Simulation summary

grossite (monocalcium dialuminate) (CaAl4O7) by first-order quasi-harmonic phonons in HSE06 (with r2SCAN's k-mesh correction) -> coefficient of linear thermal expansion αL at room temperature, averaged over directions (HSE06 hybrid functional) 2.8 ×10⁻⁶ K⁻¹, average linear CTE (300–1000 K, HSE06) 4.4 ×10⁻⁶ K⁻¹, Grüneisen γ (300 K, HSE06) 0.45, isochoric temperature derivative of pressure at room temperature from the HSE06 hybrid functional 1.00 MPa/K, Reuss bulk modulus BR at room temperature (HSE06) 118.2 GPa, specific heat at constant pressure at room temperature calculated with HSE06 199 J/(mol K); vs experiment: linear thermal expansion coefficient 5 10⁻⁶/K (273 to 1123 K), bulk modulus 123 GPa (single crystal, high-pressure synchrotron single-crystal X-ray diffraction), heat capacity 198.4 J/(mol K) (296.35 K)
ZrHf2Si2 (space group P4/mbm, No. 127) by first-order quasi-harmonic phonons in HSE06 (with r2SCAN's k-mesh correction) -> coefficient of linear thermal expansion αL at room temperature, averaged over directions (HSE06 hybrid functional) 6.9 ×10⁻⁶ K⁻¹, average linear CTE (300–1000 K, HSE06) 7.4 ×10⁻⁶ K⁻¹, Grüneisen γ (300 K, HSE06) 1.42, isochoric temperature derivative of pressure at room temperature from the HSE06 hybrid functional 2.96 MPa/K, Reuss bulk modulus BR at room temperature (HSE06) 140.9 GPa, specific heat at constant pressure at room temperature calculated with HSE06 115.5 J/(mol K)
ScSbO4 (space group Cmmm, No. 65) by first-order quasi-harmonic phonons in HSE06 (with r2SCAN's k-mesh correction) -> coefficient of linear thermal expansion αL at room temperature, averaged over directions (HSE06 hybrid functional) 4.2 ×10⁻⁶ K⁻¹, average linear CTE (300–1000 K, HSE06) 5.5 ×10⁻⁶ K⁻¹, Grüneisen γ (300 K, HSE06) 0.88, isochoric temperature derivative of pressure at room temperature from the HSE06 hybrid functional 2.25 MPa/K, Reuss bulk modulus BR at room temperature (HSE06) 179.4 GPa, specific heat at constant pressure at room temperature calculated with HSE06 109.8 J/(mol K)
calcite-type scandium orthoborate (ScBO3) (space group R-3c, No. 167) by first-order quasi-harmonic phonons in HSE06 (with r2SCAN's k-mesh correction) -> coefficient of linear thermal expansion αL at room temperature, averaged over directions (HSE06 hybrid functional) 5.1 ×10⁻⁶ K⁻¹, average linear CTE (300–1000 K, HSE06) 6.5 ×10⁻⁶ K⁻¹, Grüneisen γ (300 K, HSE06) 0.98, isochoric temperature derivative of pressure at room temperature from the HSE06 hybrid functional 2.52 MPa/K, Reuss bulk modulus BR at room temperature (HSE06) 163.5 GPa, specific heat at constant pressure at room temperature calculated with HSE06 78.5 J/(mol K); vs experiment: linear thermal expansion coefficient 1.24 10⁻⁶/K (calcite type, in the basal plane, 298 K), bulk modulus 166 GPa (synchrotron powder XRD in a diamond anvil cell at room temperature)
GaMg2PN4 (space group Pmn2_1, No. 31) by first-order quasi-harmonic phonons in HSE06 (with r2SCAN's k-mesh correction) -> coefficient of linear thermal expansion αL at room temperature, averaged over directions (HSE06 hybrid functional) 4.3 ×10⁻⁶ K⁻¹, average linear CTE (300–1000 K, HSE06) 6.1 ×10⁻⁶ K⁻¹, Grüneisen γ (300 K, HSE06) 0.90, isochoric temperature derivative of pressure at room temperature from the HSE06 hybrid functional 2.15 MPa/K, Reuss bulk modulus BR at room temperature (HSE06) 167.5 GPa, specific heat at constant pressure at room temperature calculated with HSE06 128.0 J/(mol K)
ordered Hf1.5Zr0.5NbAl (space group Pm, No. 6) by first-order quasi-harmonic phonons in HSE06 (with r2SCAN's k-mesh correction) -> coefficient of linear thermal expansion αL at room temperature, averaged over directions (HSE06 hybrid functional) 8.0 ×10⁻⁶ K⁻¹, average linear CTE (300–1000 K, HSE06) 8.5 ×10⁻⁶ K⁻¹, Grüneisen γ (300 K, HSE06) 1.45, isochoric temperature derivative of pressure at room temperature from the HSE06 hybrid functional 2.96 MPa/K, Reuss bulk modulus BR at room temperature (HSE06) 120.9 GPa, specific heat at constant pressure at room temperature calculated with HSE06 97.2 J/(mol K)
baddeleyite (zirconium(IV) oxide) (ZrO2) by first-order quasi-harmonic phonons in HSE06 (with r2SCAN's k-mesh correction) -> coefficient of linear thermal expansion αL at room temperature, averaged over directions (HSE06 hybrid functional) 6.0 ×10⁻⁶ K⁻¹, average linear CTE (300–1000 K, HSE06) 7.3 ×10⁻⁶ K⁻¹, Grüneisen γ (300 K, HSE06) 1.39, isochoric temperature derivative of pressure at room temperature from the HSE06 hybrid functional 3.69 MPa/K, Reuss bulk modulus BR at room temperature (HSE06) 203.9 GPa, specific heat at constant pressure at room temperature calculated with HSE06 56.7 J/(mol K); vs experiment: linear thermal expansion coefficient 7.56 10⁻⁶/K (monoclinic), bulk modulus 159 GPa (powder, 298 K, synchrotron X-ray diffraction under hydrostatic pressure), heat capacity 56.19 J/(mol K) (298.15 K, evaluated compilation)